DFT results

According to DFT (r2SCAN), ZrTa6Sn6 (P6/mmm) has an average volume per atom of 20.8 Å^3/atom.

According to PBEsol+D3(BJ), RbMg4P2As (P4/mmm) has an average volume per atom of 23.3 Å^3/atom.

At the DFT (r2SCAN) level, CoRhSb2 (Pnnm) shows an average volume per atom of 18.2 Å^3/atom.

At the PET-OMAD-S+D3(BJ) (machine-learned potential) level, C16H6Cl2N4 (P2_1/c) (at 1 GPa) shows an average volume per atom of 10.1 Å^3/atom. In the lab, C16H6Cl2N4 (P21/c) at ambient pressure shows a volume of 11.69 Å³/atom (296 K, diffraction).

At the DFT (r2SCAN) level, trigonal SrGe2 shows an average volume per atom of 25.4 Å^3/atom. When it is measured, the volume is 25.11 Å³/atom (diffraction).

According to r²SCAN-L, NaAg3Cl3Br (P4/mmm) has an average volume per atom of 22.3 Å^3/atom.

According to DFT (PBEsol), Pd3Cu3Sn2 (Pmmm) has an average volume per atom of 14.8 Å^3/atom.

At the DFT (r2SCAN) level, UCu2P2 (P-3m1) shows an average volume per atom of 16.9 Å^3/atom.